Tutton salt Tl2Co(SeO4)2·6H2O by r2SCAN+U -> volume per atom 11.5 Å³/atom
Cs4Pt2S2TeSe (Cm) by revPBE0+SOC -> volume per atom 33.7 Å³/atom
ferroelectric TaLiO3 (R3c), pressure: 15 GPa by r2SCAN -> volume per atom 9.6 Å³/atom; vs experiment: TaLiO3 (R3c) at ambient pressure: volume = 10.56 Å³/atom (diffraction)
CdRuBa2N (P4/mmm) by HSE06 -> volume per atom 26.0 Å³/atom
NpLi3O4 (I4/mmm) by r2SCAN+U -> volume per atom 10.4 Å³/atom
Li3SbTe4 (Cmmm) by r2SCAN -> volume per atom 25.7 Å³/atom
ordered Cd0.5Hg0.5S (Fdd2) by PET-OMat-S (machine-learned potential) -> volume per atom 26.6 Å³/atom
Y2SH4 (R-3m) by PBEsol -> volume per atom 11.5 Å³/atom
PdGa7 (Fm-3m) by optB86b-vdW -> volume per atom 17.1 Å³/atom
α-Sb5O7I by r2SCAN+D3 -> volume per atom 19.1 Å³/atom; vs experiment: volume = 19.20 Å³/atom (diffraction)
Ga3Co4Zr (R-3m) by r2SCAN -> volume per atom 12.8 Å³/atom
SnCdO3 (R-3c), under biaxial strain of -1% in the (0001) plane by PBEsol -> volume per atom 12.3 Å³/atom
Zr3CrS6 (R-3) by r2SCAN -> volume per atom 20.5 Å³/atom
La2O3 (Pbcn) by SevenNet-l3i5 (machine-learned potential) -> volume per atom 17.4 Å³/atom; vs experiment: La2O3 (Ia-3): volume = 18.62 Å³/atom (diffraction)
Hf3Si (I4/mmm) by r2SCAN -> volume per atom 19.6 Å³/atom
β-SrBr2 by PET-OMAD-S (machine-learned potential) -> volume per atom 32.5 Å³/atom; vs experiment: SrBr2 (P4/n): volume = 32.22 Å³/atom (diffraction)
Ta3HfC3Si (R3m) by MACE-MPA-0 (machine-learned potential) -> volume per atom 13.0 Å³/atom
CdCoCe (Cmcm) by r2SCAN -> volume per atom 19.9 Å³/atom
BiSbSTeSe (Cm) by rVV10 -> volume per atom 30.1 Å³/atom
Zn2TiO4 (R-3) by HSEsol -> volume per atom 13.5 Å³/atom; vs experiment: Zn2TiO4 (P4322): volume = 10.81 Å³/atom (diffraction)
Ba2SrIn2As4 (C2/m) by r2SCAN+rVV10 -> volume per atom 29.8 Å³/atom
Sr2Au3InGa4 (P-4m2) by r2SCAN -> volume per atom 21.9 Å³/atom
FeCsAs (P4/nmm) by r2SCAN+rVV10 -> volume per atom 34.0 Å³/atom
Sr5SiO4Br6 (C2/c) by r2SCAN -> volume per atom 24.1 Å³/atom
GaAu3Te2Se2 (Fmm2), 1/1 SL by r2SCAN+D4 -> volume per atom 27.0 Å³/atom
WMnPbO6 (P312) by PBEsol -> volume per atom 13.2 Å³/atom
C4H4CuN3O3 (Pnma) by r2SCAN+rVV10 -> volume per atom 10.0 Å³/atom; vs experiment: volume = 10.56 Å³/atom (293 K, diffraction)
BaCuBi2 (P4/nmm) by r2SCAN+rVV10 -> volume per atom 30.3 Å³/atom
TiMn2Fe5 (I4/mmm), -3% biaxial strain in the (001) plane by r2SCAN (remark: doubtful) -> volume per atom 12.6 Å³/atom
AlIn3N4 (P-43m) by PBEsol -> volume per atom 14.1 Å³/atom
Ga0.933Ir0.067As (F-43m), random mixed crystal by r2SCAN -> volume per atom 22.6 Å³/atom
h-BN-type ZnO (P63/mmc) by PBEsol -> volume per atom 11.3 Å³/atom; vs experiment: ZnO (P63mc): volume = 11.90 Å³/atom (298 K, diffraction)